Simulation summary

BaSrCrTaO6 (F-43m), at 4 GPa
functional: PBEsol+U
remark: not the ground state
highest spin moment of any atom: 2.694 μ_B

SrNiF4 (No. 36), (010) facet, d_slab = 14.3 Å
functional: r2SCAN+rVV10
remark: not the ground state
highest spin moment of any atom: 1.760 μ_B

Rb2NiCl5 (No. 107), (100) facet, d_slab = 10.5 Å
functional: PBEsol
highest spin moment of any atom: 0.665 μ_B

Na2NiO2 (No. 164)
functional: PBEsol+U+SOC
highest spin moment of any atom: 1.661 μ_B
maximum magnitude of the site-projected orbital moment: 0.182 μ_B

NpBr3 (No. 176)
functional: LDA+U
highest spin moment of any atom: 4.037 μ_B

OsHBr6 (C2/m), at 4 GPa
functional: mBEEF
highest spin moment of any atom: 1.651 μ_B

α-Cu3V2O8
functional: r2SCAN+rVV10
highest spin moment of any atom: 0.688 μ_B

TiMoS3Se (No. 8), fixed TiZrS3Se cell
functional: HSE03
highest spin moment of any atom: 1.656 μ_B

TiBr2Cl (P1)
functional: HLE17
highest spin moment of any atom: 1.003 μ_B

Rb2CrCl2Br2 (No. 139), AFM stacking of FM (110) layers
functional: MVS
highest spin moment of any atom: 3.714 μ_B

CaCr2Se4 (No. 10)
functional: optB88-vdW+U
highest spin moment of any atom: 3.372 μ_B

ErWO4 (Cmmm)
functional: PBEsol+SOC
remark: doubtful
highest spin moment of any atom: 2.492 μ_B
maximum magnitude of the site-projected orbital moment: 3.039 μ_B

NdMgPO (R-3m)
functional: PBEsol
highest spin moment of any atom: 2.845 μ_B

Rb4KI5 (No. 71), neutral H_i, supercell of 30 atoms
functional: r²SCAN
remark: doubtful: two programs disagree under PBEsol
highest spin moment of any atom: 0.630 μ_B

Eu2CN2Cl2 (No. 12)
functional: PBEsol+SOC
highest spin moment of any atom: 6.613 μ_B
maximum magnitude of the site-projected orbital moment: 0.065 μ_B

Ti2Ag2CoCuAl2 (No. 115)
functional: LDA
remark: doubtful
highest spin moment of any atom: 0.000 μ_B

KMnSb (No. 129)
functional: PBEsol+U+SOC
highest spin moment of any atom: 4.353 μ_B
maximum magnitude of the site-projected orbital moment: 0.024 μ_B
expt.: ordered moment 4 μB (for Mn, 11 K, neutron powder diffraction)

Ag2FeSnS4 (No. 42), (001) biaxial strain, ε∥ = +2%, ε⊥ = 0
functional: HSEsol
highest spin moment of any atom: 3.457 μ_B

MoCo2Al (No. 225), (110) facet, d_slab = 4.1 Å
functional: PBEsol+SOC
highest spin moment of any atom: 0.296 μ_B
maximum magnitude of the site-projected orbital moment: 0.023 μ_B

AgCrP2S6 (No. 13)
functional: LAK
remark: not the ground state
highest spin moment of any atom: 3.018 μ_B

zincblende MnTe, fixed MgTe cell
functional: HSE06
highest spin moment of any atom: 4.731 μ_B
expt.: unstrained MnTe (NiAs type, P63/mmc): ordered moment 5 μB (for Mn)

Sc2MnTeO8 (Cmmm), spins ferromagnetic
functional: r2SCAN+rVV10
highest spin moment of any atom: 2.865 μ_B
median photon energy of the optical transitions: 6.435 eV

SrMoF6 (No. 149)
functional: PBEsol
highest spin moment of any atom: 1.678 μ_B

VSe2 (No. 186)
functional: HSE06+D3(BJ)
highest spin moment of any atom: 1.282 μ_B

NiZrO3 (No. 148), biaxial ε∥ = +1%, (10-10) plane
functional: PBEsol
highest spin moment of any atom: 1.561 μ_B
elastic strain energy: 1.467 meV atom⁻¹
average in-plane stress (σxx + σyy)/2 (tensile > 0): 2.115 GPa

Mg4Mn3CdS4Te4 (Cm)
functional: PBEsol
highest spin moment of any atom: 4.245 μ_B
E_mix (ref. MgCdSTe and MgMnSTe, both Pmc21): -2.95 meV atom⁻¹

Fe2InTaO6 (No. 146)
functional: r²SCAN
remark: doubtful: differences from other cells or methods may come from unequal k-meshes, smearings or other settings
highest spin moment of any atom: 3.525 μ_B

CaMnCr4Se8 (No. 216), uniaxially strained by +1% along [111]
functional: PBEsol
highest spin moment of any atom: 4.202 μ_B
elastic strain energy: 0.378 meV atom⁻¹
uniaxial stress (tension positive): 0.558 GPa

CsVAs2O7 (No. 5), (010) biaxial strain, ε∥ = +4.5%, ε⊥ = 0
functional: PBEsol
highest spin moment of any atom: 1.385 μ_B
elastic strain energy: 14.31 meV atom⁻¹
average in-plane stress (σxx + σyy)/2 (tensile > 0): 2.676 GPa

ZnMn2CrO6 (No. 146), biaxial ε∥ = -0.75%, (0001) plane
functional: r²SCAN
highest spin moment of any atom: 3.402 μ_B
elastic strain energy: 1.351 meV atom⁻¹
average in-plane stress (σxx + σyy)/2 (tensile > 0): -2.731 GPa

BaIrPtO6 (No. 149)
functional: M06-SX
highest spin moment of any atom: 1.608 μ_B

MnZrO3 (R3c), +1.5% biaxial strain in the (0001) plane, other dimensions held
functional: LDA
highest spin moment of any atom: 4.673 μ_B